[r2SCAN+U] K4Np3MoO12 (space group C2/m): V/N = 14.9 Å³/atom
[r2SCAN+U] NiMn2O6 (space group P42/mnm): V/N = 9.0 Å³/atom
[r²SCAN] BeCdSeTe (space group Pmm2): V/N = 25.4 Å³/atom
[r²SCAN] ZrTi5N6 (space group C2/m): V/N = 9.9 Å³/atom
[r²SCAN] Mo2CuGa2Al3 (space group P-4m2): V/N = 14.4 Å³/atom
[r2SCAN+rVV10] C49-titanium disilicide: V/N = 14.1 Å³/atom [experiment: TiSi2 (Fddd): volume 14.14 Å³/atom (diffraction)]
[HSE] AgCNS (space group Pnnm), -1.5% biaxial strain parallel to (001): V/N = 21.7 Å³/atom [experiment: unstrained AgCNS (Pnnm): volume 20.16 Å³/atom (diffraction)]
[r2SCAN+U] bismuth cobaltite (space group Pnma): V/N = 11.8 Å³/atom